Computed values

crystal  symmetry  case  functional  remark  result  experimental value
C₇H₈N₄S  P2₁, monoclinic  -  r2SCAN+rVV10 shifted to the HSE06 gap  -  static index of refraction (electronic only) 1.87; high-frequency dielectric constant ε_∞ 3.48; real refractive index (589 nm) 1.94; long-wavelength refractive-index anisotropy 0.335; Δn at 589 nm 0.405; Abbe number V_d 14  -
CuCrTiS₄  Pnma, orthorhombic  -  r²SCAN  -  avg. Bader charge (Cu) 0.57 e; avg. Bader charge (Cr) 1.41 e; avg. Bader charge (Ti) 1.83 e; avg. Bader charge (S) -0.95 e  -
CaMoO₃  Pnma, orthorhombic  -  PBEsol+DMFT at 600 K  -  magnetic-ion character at the poorer band edge in DMFT, set to 0 if gapless or if a wide band determines the gap 0.00 %  -
C₁₆H₄₈Si₈  P-1, triclinic  -  r2SCAN+rVV10  -  volume per atom 10 Å³ per atom  -
chalcopyrite cadmium germanium phosphide  I-42d, tetragonal  -  HSE06  -  volume per atom 22 Å³ per atom  volume = 22.15 Å³/atom (diffraction)
C₁₂H₁₀CoN₂O₆  C2/c, monoclinic  -  r2SCAN+rVV10  -  conduction-band effective mass 6.90 m_0  -
Ti4NbN4  I4/m  -  r²SCAN  -  elastic constant C33 461.1 GPa; elastic constant C44 136.9 GPa; ν_VRH 0.254; speed of sound (longitudinal, polycrystalline) 8.929 km s⁻¹; transverse acoustic velocity v_T in polycrystalline form 5.128 km s⁻¹; Debye temperature (elastic) 770.6 K  -
Li₂PbUSe₄  P2/m, monoclinic  -  r²SCAN  -  nearest-neighbour U–Se distance 2.79 Å; nearest-neighbour Li–Se distance 2.81 Å; nearest-neighbour Pb–Se distance 3.03 Å  -
NdCoGe  P4/nmm, tetragonal  -  r²SCAN  -  partial DOS of Nd 5d states at E_F per eV and Nd atom 0.37; partial DOS of Co 3d states at E_F per eV and Co atom 0.49; partial DOS of Ge 4s states at E_F per eV and Ge atom 0.006; partial DOS of Ge 4p states at E_F per eV and Ge atom 0.18  -
Ca₄AlSn₃  Pmm2, orthorhombic  -  r²SCAN  -  optical reflectivity R at 450 nm 45 %; optical reflectivity R at 550 nm 46 %; optical reflectivity R at 633 nm 41 %; optical reflectivity R at 650 nm 41 %  -
NaAlSe₂  I4/mcm, tetragonal  -  B3LYP  -  calculated smallest valence-to-conduction band separation at the same k-point 3.65 eV; calculated band gap including spin-orbit coupling 3.39 eV; density 3.51 g/cm3; decomposition energy (negative if stable) 76 meV/atom  -
Cs2PdH4  P42/mnm  electrons  r2SCAN + spin-orbit coupling  -  max. power factor/τ (T = 300 K) 8.9 ×10¹⁰ W/(m K² s); max. power factor/τ (T = 600 K) 24 ×10¹⁰ W/(m K² s); max. power factor/τ (T = 900 K) 36 ×10¹⁰ W/(m K² s)  -
SnSiGe2  P3m1  +4.5% uniaxial strain along [1-100], other dimensions held  PET-OMat-S (machine-learned potential)  -  lowest optical phonon frequency at Γ (imaginary shown as negative) 32.98 cm^-1  -
Hf₂ZnGa  P4/mmm, tetragonal  -  r²SCAN  -  plasma energy ħω_p 3.97 eV; √⟨v_F²⟩ 4.07 ×10⁵ m/s; λ × ρ_0 13.6 ×10⁻¹⁶ Ω m²; lowest free-carrier plasma energy 3.04 eV; largest principal value of ω_p 4.36 eV; ρ × λ (best axis) 11.5 ×10⁻¹⁶ Ω m²  -
neodymium manganite (NdMnO₃)  Pnma, orthorhombic  T = 600 K  r2SCAN+U  -  median mean free path of heat-carrying phonons 16 nm; median v_g of heat-carrying phonons 2.9 km s⁻¹; κ-weighted median phonon relaxation time 4.7 ps  -
RhAg2Zn5  I4/mmm  -  r²SCAN  metallic, and in good metals electrons carry most of the heat  Pugh ratio (K/G) 2.73; longitudinal elastic wave velocity (v_l) 4.49 km s⁻¹; transverse speed of sound 2.23 km s⁻¹; average speed of sound 2.50 km s⁻¹; θ_D 305 K; theoretical minimum κ_L 0.84 W m⁻¹ K⁻¹  -